Computed values

## Y2Au4ZnAl3 (P-4m2)
r²SCAN results
heat of formation: -0.7 eV per atom

## YAl₂CNO (No. 166)
TASK results
direction-averaged hole mass m_h (harmonic mean): 0.457 m_e

## LiAsF₆·H₂O (No. 74)
r²SCAN results
bulk modulus B_0: 25 GPa

## B5PAs3Sb (R3m)
GGA-PBEsol results
remark: without LO-TO splitting
top zone-centre optical mode: 761 cm^-1

## melt-quenched amorphous La₀.₁₈₁₈Si₀.₁₈₁₈O₀.₆₃₆₄, Ca substitutional on La (Ca_La), avg. over sites
HSE results
remark: this method missed its lab check; a learned potential made the glass; only 3 of 6 sites gave a value
vertical charge transition level above the VBM, charge 0 to -1: 3.28 eV
vertical defect level below E_c, charge state 0 to -1: 2.46 eV

## lanthanum tantalate (No. 36), ε_biax = +3% in the (100) plane
HSE results
V/N: 14 Å³ per atom
experiment: unstrained LaTaO4 (Cmc21): volume 13.72 Å³/atom (diffraction)

## FrK₂PtO₂ (No. 58)
r²SCAN results
francium electric field gradient (V_zz): 34.3 ×10²¹ V/m²
η_Q(Fr): 0.10
potassium electric field gradient (V_zz): 4.05 ×10²¹ V/m²
η_Q(K): 0.23
K quadrupolar coupling constant C_Q (absolute value): 5.91 MHz
highest-frequency K NQR line: 2.98 MHz

## Na₂AgCuCl₅ (No. 36)
r²SCAN+U results
silver electric field gradient (V_zz): -3.75 ×10²¹ V/m²
η_Q(Ag): 0.56
copper electric field gradient (V_zz): -9.36 ×10²¹ V/m²
η_Q(Cu): 0.70
Cu quadrupolar coupling constant C_Q (absolute value): 49.8 MHz
highest-frequency Cu NQR line: 26.8 MHz